DFT results

We ran rVV10 on AgSe (C2/m, #12) and found that its atomic volume is 22.8 Å^3/atom.
We ran MACE-MPA-0 (machine-learned potential) on YRh₂GaSi (P4/nmm, #129) and found that its minimum optical phonon frequency ω_min at the Γ point (imaginary modes negative) is 58.93 cm-1.
We ran r2SCAN+rVV10 on melt-quenched amorphous Al₂₂.₃Si₉.₂Ca₈.₄O₆₀.₂ (remark: a learned potential made the glass) and found that its optical relative permittivity ε_opt is 2.63 and its total static dielectric constant is 7.78.
We ran hybrid DFT (HSE06) on cubic BeTe (110) grown on tetragonal CuInSe₂ (110), coincidence cell 2 (remark: this method missed its lab check) and found that its valence band lineup (BeTe measured from CuInSe₂) is -0.22 eV and its conduction band lineup (BeTe measured from CuInSe₂) is 1.43 eV.
We ran DFT (r2SCAN) on AgBiS₂ (R-3m, #166) and found that its electric field gradient Vzz at S is -0.33 ×10²¹ V/m², its η of the EFG at S is 0.00, its unsigned quadrupole coupling constant (QCC) of S is 0.556 MHz and its highest NQR transition frequency for S is 0.278 MHz.
We ran DFT (r2SCAN) on VRuIrGa (F-43m) and found that its average V Bader charge is 1.26 e, its average Ru Bader charge is -0.57 e, its average Ir Bader charge is -1.30 e and its average Ga Bader charge is 0.60 e.
We ran r2SCAN with HSE06 band edges on the Li_Cd defect in Ag₂CdZn₃Ga₂S₈ (P1, #1) (remark: further charges may be stable) and found that its number of singly occupied orbitals in the 0 charge state is 1 and its number of singly occupied orbitals in the -1 charge state is 0.00.
When Hf(P2S6)2 (I41/a) is calculated with DFT (r2SCAN), the bulk modulus B is 28 GPa.
When N on P's site next to Te on P's site in zinc-blende GaP (F-43m) is calculated with hybrid DFT (HSE06) (remark: the host may rearrange around N_P–Te_P(-1)), the (+1/-1) transition level above the valence band is 1.90 eV and the (+1/-1) transition level below the conduction band is 0.34 eV.
We ran HSE12s on LaMo₂Si₂C (P4/mmm, #123) (remark: without LO-TO splitting) and found that its highest phonon wavenumber at q = 0 (without LO–TO splitting) is 529 cm-1.
We ran r2SCAN+U on Na₃CrF₆ (P2₁/c, #14) and found that its pressure derivative of the band gap is 17.6 meV/GPa, its calculated hydrostatic deformation potential of the gap (dE_g/dlnV) is -0.95 eV, its calculated rate of change of the minimum vertical gap with the natural logarithm of volume is -0.95 eV, its volume dependence of the magnetic moment, ∂ln m/∂ln V is 0.02 and its modulus of hydrostatic compression is 54.0 GPa.
We ran r2SCAN+rVV10 on KHgSbBr6 (P312) and found that its electric field gradient Vzz at Br is -22.7 ×10²¹ V/m², its η of the EFG at Br is 0.58, its unsigned quadrupole coupling constant (QCC) of Br is 170 MHz and its highest NQR transition frequency for Br is 89.3 MHz.
We ran r2SCAN+U on zircon-type NdCrO₄ and found that its density is 5.02 g/cm³ and its signed distance to the hull of all other phases (positive above) is -3 meV atom⁻¹.
When Sc₂Ni₂Ge (Immm, #71) is calculated with DFT (r2SCAN), the C44 is 23.2 GPa, the C55 is 26.9 GPa and the C66 is 80.9 GPa.
We ran r2SCAN+rVV10 on Hf₂CrN (P6₃/mmc, #194) (remark: not the ground state) and found that its N(E) within ~0.2 eV of EF is 0.568 states/eV per atom, its near-EF spin polarization is 21.66 % and its largest local magnetic moment (spin contribution) is 3.018 μ_B.
We ran SevenNet-0 (machine-learned potential) on Mn₂Ga₅ (P4/mbm, #127) and found that its atomic volume is 14.9 Å^3/atom. Measurements on Mn2Ga5 (P4/mbm) find a volume of 15.19 Å³/atom (293 K, diffraction).